{"formula": "MnFe6", "sg": "C2/m", "xc": "PBEsol+DMFT", "remark": "not the ground state", "coefficient of the T-linear term in the electronic heat capacity [mJ/(mol K²)]": 52.878}
{"formula": "Ti3Se4", "sg": "C2/m", "case": "+3.6% shear strain between [010] and [001]", "xc": "PBEsol+DMFT", "coefficient of the T-linear term in the electronic heat capacity [mJ/(mol K²)]": 24.052}
{"formula": "Ag2Ni5", "sg": "I4/mmm", "xc": "PBEsol+DMFT", "coefficient of the T-linear term in the electronic heat capacity [mJ/(mol K²)]": 120.26}
{"formula": "Mo3Cr", "sg": "P4/mmm", "case": "(110) surface, 6.5 Å film", "xc": "PBEsol+DMFT", "coefficient of the T-linear term in the electronic heat capacity [mJ/(mol K²)]": 12.068}
{"formula": "NbTa3Co7Cu", "sg": "P3m1", "xc": "PBEsol+DMFT", "coefficient of the T-linear term in the electronic heat capacity [mJ/(mol K²)]": 64.84}
{"formula": "PtNiSi", "sg": "P4/nmm", "xc": "PBEsol+DMFT", "coefficient of the T-linear term in the electronic heat capacity [mJ/(mol K²)]": 0.801}
{"formula": "CrB-type NbB", "xc": "PBEsol+DMFT", "coefficient of the T-linear term in the electronic heat capacity [mJ/(mol K²)]": 1.264, "lab value": "Sommerfeld coefficient = 1.39 mJ/(mol K²) (roughly)"}
{"formula": "Co2Ni3Ag", "sg": "P4/mmm", "xc": "PBEsol+DMFT", "coefficient of the T-linear term in the electronic heat capacity [mJ/(mol K²)]": 154.32}
{"formula": "CoAgCu5", "sg": "R3m", "xc": "PBEsol+DMFT", "coefficient of the T-linear term in the electronic heat capacity [mJ/(mol K²)]": 42.245}
{"formula": "Sc2ZrCo3", "sg": "P4/mmm", "case": "(101)-oriented surface, 11.8 Å film", "xc": "PBEsol+DMFT", "coefficient of the T-linear term in the electronic heat capacity [mJ/(mol K²)]": 23.130}
{"formula": "NbGe2O6", "sg": "P-31m", "xc": "PBEsol+DMFT", "coefficient of the T-linear term in the electronic heat capacity [mJ/(mol K²)]": 21.636}
{"formula": "Ta5Mo", "sg": "Cmmm", "xc": "PBEsol+DMFT", "coefficient of the T-linear term in the electronic heat capacity [mJ/(mol K²)]": 15.828}
{"formula": "TaCo2B4", "sg": "Immm", "case": "(001)-oriented surface, 6.2 Å film", "xc": "PBEsol+DMFT", "coefficient of the T-linear term in the electronic heat capacity [mJ/(mol K²)]": 16.443}
{"formula": "SrCu3O4", "sg": "Cmmm", "xc": "PBEsol+DMFT", "coefficient of the T-linear term in the electronic heat capacity [mJ/(mol K²)]": 25.440}
{"formula": "Fe2CrCSn", "sg": "P4/mmm", "case": "-1% biaxial strain in the (001) plane", "xc": "PBEsol+DMFT", "coefficient of the T-linear term in the electronic heat capacity [mJ/(mol K²)]": 65.35}
{"formula": "Nb2MnIn", "sg": "P4/mmm", "xc": "PBEsol+DMFT", "coefficient of the T-linear term in the electronic heat capacity [mJ/(mol K²)]": 8.904}
{"formula": "Hf2Ir3Ni3", "sg": "Pmmm", "xc": "PBEsol+DMFT", "coefficient of the T-linear term in the electronic heat capacity [mJ/(mol K²)]": 20.976}
{"formula": "Sc2Ni6Si", "case": "thin (0001)-oriented layer, about 11 Å thick (on the ordered crystal's own axes), with Pt for the outermost Ni", "xc": "PBEsol+DMFT", "coefficient of the T-linear term in the electronic heat capacity [mJ/(mol K²)]": 12.951}
{"formula": "V2SiGe", "sg": "Pmc21", "xc": "PBEsol+DMFT", "coefficient of the T-linear term in the electronic heat capacity [mJ/(mol K²)]": 20.940}
{"formula": "1T-VTe2", "sg": "P-3m1", "case": "+1.5% biaxial strain in the (0001) plane", "xc": "PBEsol+DMFT", "coefficient of the T-linear term in the electronic heat capacity [mJ/(mol K²)]": 17.268}
{"formula": "bcc Mo", "xc": "PBEsol+DMFT", "coefficient of the T-linear term in the electronic heat capacity [mJ/(mol K²)]": 1.532, "lab value": "Sommerfeld coefficient = 1.75 mJ/(mol K²) (enriched isotope Mo-92, ac calorimetry)"}
{"formula": "MnCo3Ni", "sg": "Cm", "xc": "PBEsol+DMFT", "coefficient of the T-linear term in the electronic heat capacity [mJ/(mol K²)]": 67.85}
{"formula": "V2NiPt3Si6", "sg": "Fmm2", "xc": "PBEsol+DMFT", "coefficient of the T-linear term in the electronic heat capacity [mJ/(mol K²)]": 35.41}
{"formula": "Z-phase TaCrN", "sg": "P4/nmm", "xc": "PBEsol+DMFT", "coefficient of the T-linear term in the electronic heat capacity [mJ/(mol K²)]": 2.940}
{"formula": "VWCN", "sg": "Pm", "case": "on the lattice of TaWCN", "xc": "PBEsol+DMFT", "coefficient of the T-linear term in the electronic heat capacity [mJ/(mol K²)]": 1.208}
{"formula": "Ni3In", "sg": "P63/mmc", "case": "-2.4% uniaxial strain along [1-100], other dimensions held", "xc": "PBEsol+DMFT", "coefficient of the T-linear term in the electronic heat capacity [mJ/(mol K²)]": 24.772, "lab value": "Ni3In (P63/mmc): Sommerfeld coefficient = 51.6 mJ/(mol K²) (with the phonons' share taken from Ni₃Sn, at a low temperature, from the heat capacity, on a sintered polycrystal)"}
{"formula": "NiFe2ZnN", "sg": "P4/mmm", "xc": "PBEsol+DMFT", "coefficient of the T-linear term in the electronic heat capacity [mJ/(mol K²)]": 86.90}
{"formula": "SrNiSn3", "sg": "I4mm", "xc": "PBEsol+DMFT", "coefficient of the T-linear term in the electronic heat capacity [mJ/(mol K²)]": 4.305}
{"formula": "VAu", "sg": "P4/mmm", "case": "+3% uniaxial strain along [001], other dimensions held", "xc": "PBEsol+DMFT", "coefficient of the T-linear term in the electronic heat capacity [mJ/(mol K²)]": 12.346}
{"formula": "Ti2TaAl", "sg": "P4/mmm", "xc": "PBEsol+DMFT", "coefficient of the T-linear term in the electronic heat capacity [mJ/(mol K²)]": 10.688}
{"formula": "MoB3", "sg": "R-3m", "xc": "PBEsol+DMFT", "coefficient of the T-linear term in the electronic heat capacity [mJ/(mol K²)]": 2.876}
{"formula": "Nb4NiP", "sg": "P4/mcc", "xc": "PBEsol+DMFT", "coefficient of the T-linear term in the electronic heat capacity [mJ/(mol K²)]": 12.234}